Computed values

1. YSc5Rh4 [P4/mmm]: r²SCAN unscreened plasma energy of free electrons 3.36 eV, least unscreened plasma energy over polarisations 3.08 eV, lowest plasmon 11.36 eV, plasmonic quality −ε1/ε2 at 633 nm 0.34, sunlight absorbed by an opaque piece 42 %, daylight through a 10 nm film 42 %
2. ordered Mg0.5Cd0.5Te [Amm2]: r2SCAN+rVV10 energy above hull 71 meV/atom, cohesive energy 2.74 eV/atom, density 4.79 g/cm³, formation energy with spin-orbit coupling -0.694 eV/atom
3. SrZnO2 [Pnma]: r²SCAN rms displacement along one axis (O, 0 K) 5.9 pm, rms displacement along one axis (O, 300 K) 8.6 pm, rms displacement along one axis (Zn, 0 K) 4.1 pm, rms displacement along one axis (Zn, 300 K) 7.7 pm, rms displacement along one axis (Sr, 0 K) 3.9 pm, rms displacement along one axis (Sr, 300 K) 7.8 pm
4. SrIrPdIn2 [P4/nmm]: r²SCAN states at the Fermi level per eV per atom of its element (Sr 4d) 0.32, states at the Fermi level per eV per atom of its element (Ir 5d) 0.54, states at the Fermi level per eV per atom of its element (Pd 4d) 0.25, states at the Fermi level per eV per atom of its element (In 5s) 0.073, states at the Fermi level per eV per atom of its element (In 5p) 0.47
5. tetragonal Ba2ZnN2(110) with a tetragonal CdSnAs2(101) overlayer: r2SCAN+rVV10 work of separation 0.69 J/m², shortest distance across 2.33 Å, interface dipole 1.79 eV
6. NiAs-type NbS [P63/mmc]: r²SCAN bulk modulus 187 GPa
7. Nb5Ge2Sb [I4/mcm]: r²SCAN reflectance (450 nm) 47 %, reflectance (550 nm) 50 %, reflectance (633 nm) 52 %, reflectance (650 nm) 52 %
8. LaIrGe [P63/mmc]: r²SCAN formation energy -0.9 eV per atom
9. ordered Sn0.5Ge0.5S [Pmc21], n-type conduction: HSE06 + spin-orbit coupling highest power factor over relaxation time (with a coefficient of at least 100 microvolt per K, 600 K) 22 ×10¹⁰ W/(m K² s)
10. YZr2Rh [P4mm]: r²SCAN formation energy -0.4 eV per atom
11. La2NiHfS5 [Cmc21]: r²SCAN field gradient Vzz (Ni) -3.16 ×10²¹ V/m², field gradient's asymmetry (Ni) 0.53, quadrupole coupling size (Ni) 12.4 MHz, highest NQR line (Ni) 6.46 MHz, field gradient Vzz (Hf) -16.0 ×10²¹ V/m², field gradient's asymmetry (Hf) 0.74
12. Ba2CoN2 [I4/mmm]: r²SCAN energy above hull 24 meV/atom, cohesive energy 4.25 eV/atom, density 5.46 g/cm³
13. Sr2BiMnS5 [Cmc21]: r²SCAN quadrupole coupling size (Mn) 69.7 MHz, highest NQR line (Mn) 19.8 MHz
14. TbCuS2 [P21/c]: r²SCAN volume 19 Å³ per atom [expt.: volume 18.56 Å³/atom (diffraction)]
15. MgTi4C3N2 [R-3m]: r²SCAN resistivity at 300 K of a square wire 8 nm wide in r2SCAN 31.4 μΩ cm
16. C38H22 [P21/c]: SCC-DFTB+LJ (tight binding) calculated band gap 1.7 eV
17. Rh0.062Cd0.938Se [P63mc], random substitutional alloy: r2SCAN+rVV10 volume 28 Å³ per atom
18. Cu2ZrTeSeS [C2/m]: r²SCAN field gradient Vzz (Se) -10.7 ×10²¹ V/m², field gradient's asymmetry (Se) 0.35, field gradient Vzz (S) 5.00 ×10²¹ V/m², field gradient's asymmetry (S) 0.51, quadrupole coupling size (S) 8.39 MHz, highest NQR line (S) 4.38 MHz
19. CsV4Se8O24Cl [I4]: r2SCAN+U density 3.89 g/cm³
20. C25H28N2O12S2 [P1]: r2SCAN+rVV10 nearest neighbours (H–O) 1.01 Å, nearest neighbours (H–N) 1.03 Å, nearest neighbours (C–H) 1.08 Å, nearest neighbours (C–O) 1.23 Å, nearest neighbours (C–C) 1.34 Å, nearest neighbours (O–S) 1.44 Å
21. HfTiSe3Te [P21/m], V substituting for Ti, 1 in 4: PET-OMat-S (machine-learned potential) (remark: doubtful: it includes the strain energy of another functional's geometry) substitution energy 1.5 eV
22. tetragonal Bi4Ti3O12: r2SCAN + spin-orbit coupling valence spin splitting 0.00 meV, valence spin splitting coefficient α 0.00 eV Å, conduction spin splitting 0.00 meV, conduction spin splitting coefficient α 0.00 eV Å
23. PbFePtO6 [P-3]: r²SCAN mean electron effective mass 0.67 electron masses
24. CuInSO [C2/m]: TM (remark: doubtful) hole mass (harmonic mean over directions) 0.971 m_e